Simulation summary

With r2SCAN+U, we obtain for Mg₆Mo₂O₉ (space group P3̄1m) a bulk modulus B of 158 GPa.
With r2SCAN, we obtain for AgCu₂Pd (space group P4/mmm) an elastic shear modulus of 45.0 GPa, an E-modulus of 123 GPa, a Poisson's ratio (μ) of 0.36, a mass per unit volume of 10.3 g/cm^3, a bulk modulus (K) of 149 GPa and an A^U of 3.2.
Calculations on La₄OP₂Sb (space group Cmcm) with r2SCAN+rVV10 yield an interband contribution to ε2 at 0.5 eV of 11, an interband contribution to ε2 at 0.75 eV of 6.2, an interband contribution to ε2 at 1 eV of 2.7, an interband contribution to ε2 at 1.25 eV of 3.7, an interband contribution to ε2 at 1.5 eV of 4.0 and an interband contribution to ε2 at 2 eV of 6.3.
With r2SCAN, we obtain for CuHf₂P (space group P2₁/m) a mean Hf Bader volume of 14.7 Å³, a mean Cu Bader volume of 16.7 Å³ and a mean P Bader volume of 19.6 Å³.
With OFR2, we obtain for Fe2P-type Ni₂P a cell volume per atom of 10.9 Å³ per atom. In experiments on it, the volume is 11.17 Å³/atom (diffraction).
Calculations on FePt₂Ti (space group P4/mmm) with r2SCAN yield a saturation magnetisation μ_0M_s of 0.40 T and a spin polarisation at the Fermi level of -53 %.
With r2SCAN, we obtain for Ir₃SnSr₂ (space group R3̄m) an elastic shear modulus of 49.6 GPa, an E-modulus of 132 GPa, a Poisson's ratio (μ) of 0.33, a mass per unit volume of 11.8 g/cm^3, a bulk modulus (K) of 127 GPa and an A^U of 0.22.
Calculations on C₃CrLa₃ (space group Cmcm) with r2SCAN yield a number of 5d electrons per lanthanum atom in filled states of 2.0, a number of 4f electrons per lanthanum atom in filled states of 0.2, a centroid of the occupied La 4f PDOS (EF = 0) of -2.00 eV, a number of 3d electrons per chromium atom in filled states of 4.9, a centroid of the occupied Cr 3d PDOS (EF = 0) of -2.37 eV and a number of 2p electrons per carbon atom in filled states of 3.2.
With SCAN+rVV10, we obtain for NTi (-1% biaxial strain parallel to (111)) a DOS within ~0.2 eV of EF of 0.394 states/eV per atom, an average Fermi velocity of 7.462 10⁵ m/s, an energy relative to the unstrained structure of 2.683 meV per atom and an average in-plane normal stress (+ tensile, − compressive) of -6.175 GPa.
Calculations on CoFe₃V₁₂ (space group Pmmm) with r2SCAN yield a maximum sphere-projected spin moment of 1.59 μ_B.
With r2SCAN, we obtain for Hf4IrPd (space group P4/mcc) a product of resistivity and electron mean free path along the least favourable axis of 23.5 ×10⁻¹⁶ Ω m².
Calculations on LaMg₆Sn₆ (space group Immm) with r2SCAN yield an interband contribution to ε2 at 0.5 eV of 93, an interband contribution to ε2 at 0.75 eV of 52, an interband contribution to ε2 at 1 eV of 40, an interband contribution to ε2 at 1.25 eV of 31, an interband contribution to ε2 at 1.5 eV of 31 and an interband contribution to ε2 at 2 eV of 29.
Calculations on As₂Cu₂O₄Se₂Y (space group C2/m) with r2SCAN yield a magnetic moment per atom of 0.00 Bohr magnetons per atom.
Calculations on BiHRb₄ (space group Cmcm) with r2SCAN shifted to the HSE06 gap + spin-orbit coupling yield a theoretical onset–gap separation (E_onset − E_gap) of 0.08 eV, a direct absorption onset at α = 10 μm⁻¹ of 1.36 eV, a direct absorption coefficient at 589 nm of 20 per μm and a photovoltaic efficiency limit of a 0.5 μm film from direct optical transitions of 27.5 %.
With rVV10, we obtain for Te₂V (space group P6̄m2) ((0001) plane strained biaxially by +2%, remaining dimensions unchanged) a largest on-site spin moment of 1.099 μ_B, an energy relative to the unstrained structure of 7.564 meV per atom and an average in-plane normal stress (+ tensile, − compressive) of 1.959 GPa.
With r2SCAN, we obtain for the C-O pair (C_N–Oᵢ) in beta-N₄Si₃ (space group P6₃/m) (remark: the host may rearrange around C_N–O_i(-3); the host may rearrange around O_i(-2)) a binding energy for (C_N–Oᵢ) (q = -3) from C_N (q = -1) + Oᵢ (q = -2) (isolated defects minus complex) of -0.78 eV.